{"formula": "Hg2TaOF5", "sg": "P1", "xc": "HSE06", "computed band gap E_g [eV]": 4.22}
{"formula": "CsCaCl3", "sg": "P63/mmc", "xc": "r²SCAN", "computed band gap E_g [eV]": 5.60}
{"formula": "antifluorite K₂S", "xc": "r²SCAN+D4", "computed band gap E_g [eV]": 2.82}
{"formula": "YScGaN₃", "sg": "P3m1, trigonal", "case": "with the lattice vectors of YScInN₃", "xc": "PBE+SOC", "computed band gap E_g [eV]": 0.94}
{"formula": "CsGeF3", "sg": "R3m", "xc": "HSE06", "computed band gap E_g [eV]": 5.02}
{"formula": "WMoO4", "sg": "Cm", "case": "sheet, 1 layer", "xc": "PBE", "computed band gap E_g [eV]": 1.17}
{"formula": "AgPbF₈", "sg": "P1̄, triclinic", "xc": "HSE06", "computed band gap E_g [eV]": 2.26}
{"formula": "2H-CuInO₂", "sg": "P6₃/mmc, hexagonal", "case": "under an applied pressure of 2 GPa", "xc": "HSE06", "computed band gap E_g [eV]": 1.76}
{"formula": "CdHgS2", "sg": "P3m1", "case": "+2% uniaxial strain along [0001]", "xc": "HSE06@PBE", "computed band gap E_g [eV]": 1.09}
{"formula": "LiCuS", "sg": "Cmcm, orthorhombic", "xc": "HSE06", "computed band gap E_g [eV]": 2.28, "experimental value": "LiCuS (phase not stated): optical gap = 2.0 eV (assuming indirect transition, sputtered film, optical transmission and reflection)"}
{"formula": "calcite LuBO3", "sg": "R-3c", "xc": "r²SCAN", "computed band gap E_g [eV]": 5.75}
{"formula": "ScGaN₂", "sg": "R3̄m, rhombohedral", "xc": "LAK", "computed band gap E_g [eV]": 2.08}
{"formula": "NaH₂S₂O₇F", "sg": "P1̄, triclinic", "xc": "r²SCAN+rVV10", "computed band gap E_g [eV]": 6.48}
{"formula": "SrHBr", "sg": "P4/nmm, tetragonal", "xc": "HSE06", "computed band gap E_g [eV]": 4.82}
{"formula": "Li₂TiV₃O₈", "sg": "R3̄m, rhombohedral", "xc": "r²SCAN", "computed band gap E_g [eV]": 0.07}
{"formula": "skutterudite IrP₃", "xc": "HSE06", "computed band gap E_g [eV]": 0.72}
{"formula": "K₂Pt", "sg": "Fm3̄m, cubic", "xc": "PBEsol", "computed band gap E_g [eV]": 1.39}
{"formula": "KVTeO₆", "sg": "P3, trigonal", "xc": "r²SCAN", "computed band gap E_g [eV]": 2.08}
{"formula": "BaCu2ThTe4", "sg": "Cm", "xc": "HSEsol", "computed band gap E_g [eV]": 1.21}
{"formula": "LiVCl₃", "sg": "P6₃22, hexagonal", "xc": "r²SCAN+U", "computed band gap E_g [eV]": 3.32}
{"formula": "W₃MoS₈", "sg": "P6̄m2, hexagonal", "case": "biaxially strained by +4.5% in the (0001) plane", "xc": "PBE+D3(BJ)", "remark": "doubtful: the gap is so narrow that the bands may be crossed or inverted", "computed band gap E_g [eV]": 0.14, "experimental value": "Mo0.25W0.75S2 (alloy, P63/mmc): optical gap = 1.9 eV (1 layer, reflectance contrast at room temperature)"}
{"formula": "TlTaCl₆", "sg": "R3̄, rhombohedral", "case": "start: HSE06", "xc": "G₀W₀@HSE06 with spin-orbit coupling", "computed band gap E_g [eV]": 4.91}
{"formula": "I-Cu₂WSe₄", "xc": "HSE06", "computed band gap E_g [eV]": 1.99}
{"formula": "SrCaS2", "sg": "P4/mmm", "xc": "HSE06@PBE", "computed band gap E_g [eV]": 3.50}